Compound & Symmetry & Case & Theory & Remark & Result & experiment \\
\hline
melt-quenched amorphous Si0.81N0.12O0.07 (2.475 g/cc) & - & - & r2SCAN+rVV10 & a learned potential made the glass; this method failed its lab check; its conductivities tend to be low & κAF(100 K) 0.432 W/m-K; κAF(150 K) 0.584 W/m-K; κAF(200 K) 0.674 W/m-K; κAF(250 K) 0.728 W/m-K; κAF(400 K) 0.801 W/m-K; κAF(500 K) 0.820 W/m-K & - \\
La1 Ni2 Si4 Y1 & Amm2, No. 38 & - & r²SCAN & - & 11 component of the elastic stiffness tensor in Voigt notation 224 GPa; 12 component of the elastic stiffness tensor in Voigt notation 62.7 GPa; 13 component of the elastic stiffness tensor in Voigt notation 92.3 GPa; 22 component of the elastic stiffness tensor in Voigt notation 188 GPa; 23 component of the elastic stiffness tensor in Voigt notation 87.2 GPa; 33 component of the elastic stiffness tensor in Voigt notation 205 GPa & - \\
apatite Ca5P3O12F(11-20)/monoclinic Zn3Mo2O9(001) interface & - & - & r2SCAN+rVV10 & - & separation work 0.805 J/m^2; closest atomic contact across the interface 1.90 Å; interface dipole barrier -0.789 eV & - \\
chalcopyrite MgSiP2 & I-42d & - & SCAN+rVV10 & - & average volume per atom 21 Å^3/atom & volume = 20.65 Å³/atom (diffraction) \\
S3 Se4 Y8 Zn1 & R-3m, No. 166 & - & r²SCAN & - & Y–S nearest-neighbor distance 2.77 Å; Y–Zn nearest-neighbor distance 2.77 Å; Y–Se nearest-neighbor distance 2.90 Å & - \\
Pt2 Ta1 W3 & Cmmm, No. 65 & - & r2SCAN+rVV10 & - & electronic DOS in a window of about ±0.2 eV centered on the Fermi energy 0.511 states/eV per atom & - \\
C10H6N4O4 & P21/c, No. 14 & - & r2SCAN+rVV10 & - & theoretical electronic band gap 2.3 eV & - \\
Ba3 O5 Zn2 & Immm, No. 71 & - & HSE & - & theoretical electronic band gap 1.5 eV & - \\
CrB-type ZrNi & - & - & r²SCAN & - & plasma energy 3.69 eV; square root of the mean-square Fermi velocity 4.25 ×10⁵ m/s; λ × ρ0 16.0 ×10⁻¹⁶ Ω m²; smallest principal plasma frequency 3.30 eV; maximum plasma energy ħω_p 4.18 eV; ρλ along the most favorable axis 12.5 ×10⁻¹⁶ Ω m² & - \\
Cr4Re & I4/m & (110) surface & r²SCAN & - & specific surface energy 2.8 J/m^2 & - \\
Cu1 Sc1 Se3 Sn1 & P21/m, No. 11 & - & r²SCAN & - & electron effective mass mn* (density of states) 1.8 m0; Nc at room temperature 6e+19 cm^-3; E_CB2 − E_CB1 0.00 eV; hole effective mass 1.5 m0; hole DOS mass mdh 3.5 m0; effective density of states at the valence band edge at room temperature 1.7e+20 cm^-3 & - \\
melt-quenched amorphous Se0.59Ge0.22Sb0.14Sn0.05 & - & - & r2SCAN+rVV10 & a learned potential made the glass & high-frequency dielectric constant 8.95; static dielectric constant ε0 18.3 & - \\
UIr3B2 & P6/mmm & - & r²SCAN & - & absorption cross section per particle volume (C_abs/V) for a small sphere immersed in water, 400 to 700 nm 12 μm²/μm³; absorption cross section per particle volume (C_abs/V) for a small sphere immersed in water, 700 to 1350 nm 3.7 μm²/μm³ & - \\
YSc(AsO4)2 & I-4m2 & holes & r2SCAN with spin–orbit coupling & - & thermopower at room temperature for a doping level of 1e+18 cm⁻³ 708 μV/K; thermopower at room temperature for a doping level of 1e+19 cm⁻³ 510 μV/K; thermopower at room temperature for a doping level of 1e+20 cm⁻³ 316 μV/K; thermopower at room temperature for a doping level of 1e+21 cm⁻³ 155 μV/K & - \\
O12 V7 & R3c, No. 161 & - & r2SCAN+U & - & net magnetization 0.6 μB per atom & - \\
Au2 O8 Sr5 & I4/mmm, No. 139 & - & r²SCAN & - & specific heat cv at 298 K 0.330 J/g·K & - \\
Nb2RuPd6 & C2/m & - & r²SCAN & - & Ru quadrupolar coupling magnitude 89.6 MHz; highest Ru NQR frequency 26.8 MHz & - \\
Ag1 Fe2 Ga1 Te4 & I-42m, No. 121 & - & r2SCAN+rVV10 & - & incompressibility 49 GPa & - \\
BaSnTeO6 & P312 & - & r²SCAN & signs depend on the cell's orientation & electronic contribution to the electro-optic coefficient r41 0.00 pm/V; electronic contribution to the electro-optic coefficient r22 -0.13 pm/V & - \\
Ga0.75In0.25As/Al0.125Ga0.875As0.75P0.25, strained to GaAs (001) & - & - & HSE06 with spin–orbit coupling & - & barrier height for electrons going from Ga0.75In0.25As to Al0.125Ga0.875As0.75P0.25 0.449 eV; barrier height for holes going from Ga0.75In0.25As to Al0.125Ga0.875As0.75P0.25 0.254 eV; theoretical band gap Eg of Ga0.75In0.25As 0.950 eV; theoretical band gap Eg of Al0.125Ga0.875As0.75P0.25 1.65 eV & - \\
B2 Co2 N3 Y3 & I4/mmm, No. 139 & - & r²SCAN & - & K 199 GPa & - \\
I6 Li1 Rb2 V1 & C2/m, No. 12 & - & r2SCAN+U+rVV10 & - & E(VB) − E(VB−1) in the spin channel of the valence-band maximum 0.03 eV & - \\
C4 Mo1 Si2 Ta1 & P3m1, No. 156 & P3m1 order with 10% unlike pairs & HSE & doubtful: it includes the strain energy of another functional's geometry & formation energy per atom 0.1 eV/atom & - \\
Ca6 Mn1 N5 & P63/mcm, No. 193 & - & r²SCAN & - & Mn quadrupolar coupling magnitude 10.9 MHz; highest Mn NQR frequency 3.26 MHz & - \\
Cd2 Cu1 Mg1 Se4 & I-42m, No. 121 & - & GGA-PBEsol & - & formation energy per atom -0.5 eV/atom & - \\
ordered Hf0.5Zr4.5Al & P4/mmm, No. 123 & - & r²SCAN & metallic, and in good metals electrons carry most of the heat & K/G 1.99; speed of longitudinal sound waves 4.92 km s⁻¹; S-wave velocity VS 2.70 km s⁻¹; Debye sound velocity vD 3.01 km s⁻¹; θ_Debye 321 K; lower limit of lattice thermal conductivity 0.74 W/m-K & - \\
C2H3AgClN & P21/m, No. 11 & at 3 GPa & rev-vdW-DF2 & - & conduction-band effective mass 1.58 m0 & - \\
tetragonal InGaP2(100) [zincblende (110)]/tetragonal BaTiO3(100) interface, lattice match 4 & - & - & r2SCAN+rVV10 & - & separation work 0.845 J/m^2; closest atomic contact across the interface 2.26 Å; interface dipole barrier 0.289 eV & - \\
Bi2 In2 Sn1 Sr1 & Pmc21, No. 26 & - & HSE & - & theoretical band gap including spin-orbit coupling 0.00 eV & - \\
zinc-blende CdSe & F-43m & (110) surface, ending in CdSe over CdSe, from the bulk band edges & r2SCAN+rVV10 & - & E_vac − E_VBM 6.0 eV & CdSe (wurtzite, P63mc): surface ionisation energy = 6.62 eV ((110) face, photothreshold) \\
orthorhombic LaGaO3 & Pnma, No. 62 & Cd incorporated on the Ga sublattice, 1 in 8 & r²SCAN & - & energy of substitution 4.6 eV & - \\
Al3 Ga2 I9 Se1 & P1, No. 1 & - & HSE & - & theoretical electronic band gap 4.1 eV & - \\